C11, by material and method

fcc Fe
- calculated, PBE+rVV10L: 348.4 GPa
- calculated, PET-OMat-S (machine-learned potential): 169.6 GPa
- expt.: 154 GPa (fcc, 1428 K)

Tl (P63/mmc)
- calculated, revPBE+D3(BJ): 35.8 GPa
- calculated, MS2: 43.5 GPa
- calculated, HSE06 hybrid DFT: 38 GPa
- calculated, rev-vdW-DF2: 37.2 GPa
- calculated, GGA-PBEsol: 39.1 GPa
- calculated, rVV10: 36.1 GPa
- calculated, r2SCAN meta-GGA: 36 GPa
- calculated, GGA-PBE: 29.92 GPa
- expt.: 41.9 GPa (hexagonal, single crystal, 298 K)
- expt.: 40.8 GPa (single crystal, 300 K, ultrasonic pulse-echo)
- expt.: 40.83 GPa (alpha, hcp, single crystal, 295 K, adiabatic)

B20 CoSi (P213)
- calculated, vdW-DF-cx: 393 GPa
- calculated, GGA-PBEsol: 407.4 GPa
- calculated, r2SCAN meta-GGA: 418 GPa
- calculated, GGA-PBE: 367.7 GPa
- calculated, PBE0: 332 GPa
- calculated, r²SCAN+D3: 440 GPa
- calculated, HSE06 hybrid DFT: 342 GPa
- calculated, DFT-LDA: 427 GPa
- expt.: 354.3 GPa (single crystal, 6.5 K, sound velocities)
- expt.: 345.3 GPa (single crystal, 300 K)

CsCl-type TlCl
- calculated, PET-MAD-S 1.6 (machine-learned potential): 45.64 GPa
- calculated, r2SCAN meta-GGA: 47.2 GPa
- calculated, MS2: 46.2 GPa
- calculated, PBE0: 42.6 GPa
- calculated, DFT-LDA: 55.1 GPa
- calculated, HSE06 hybrid DFT: 41.8 GPa
- calculated, r²SCANh: 47.5 GPa
- calculated, GGA-PBE: 40 GPa
- expt.: 40.15 GPa (cubic, single crystal, 298 K)
- expt.: 40.3 GPa (single crystal)

Ca3Al2Si3O12 (Ia-3d)
- calculated, GGA-PBEsol: 307 GPa
- calculated, PBE0: 319 GPa
- calculated, MS2: 320 GPa
- calculated, DFT-LDA: 333 GPa
- calculated, B3LYP: 306 GPa
- calculated, r2SCAN meta-GGA: 325 GPa
- calculated, HSE06 hybrid DFT: 318 GPa
- calculated, vdW-DF3-opt2: 310 GPa
- expt.: 321.7 GPa (grossular, garnet, single crystal, 298 K, 99 mol% grossular)

L12 Ni3Ge
- calculated, DFT-LDA: 351.3 GPa
- calculated, HSE06 hybrid DFT: 296.6 GPa
- calculated, r²SCAN+rVV10: 320.9 GPa
- calculated, r2SCAN meta-GGA: 309.5 GPa
- calculated, GGA-PBEsol: 313.8 GPa
- calculated, PET-OMAD-S (machine-learned potential): 302.8 GPa
- calculated, PW91: 270.1 GPa
- calculated, GGA-PBE: 273.7 GPa
- expt.: 263 GPa (single crystal)

rutile FeF2
- calculated, r2SCAN meta-GGA: 122 GPa
- calculated, HSEsol: 131 GPa
- calculated, BEEF-vdW: 108 GPa
- calculated, HSE06 hybrid DFT: 123 GPa
- calculated, vdW-DF-cx: 115 GPa
- calculated, BLYP: 111 GPa
- calculated, GGA-PBE: 113 GPa
- calculated, PBE0: 123 GPa
- expt.: 126.5 GPa (1.5 K)
- expt.: 121.1 GPa (298 K)

CaCu5-type LaNi5 (P6/mmm)
- calculated, vdW-DF3-opt2: 215 GPa
- calculated, HSEsol: 223 GPa
- calculated, r2SCAN meta-GGA: 215 GPa
- calculated, rVV10: 201 GPa
- calculated, r²SCAN+rVV10: 224 GPa
- calculated, rev-vdW-DF2: 213 GPa
- calculated, GGA-PBE: 202 GPa
- calculated, BLYP: 170 GPa
- expt.: 190 GPa (hexagonal)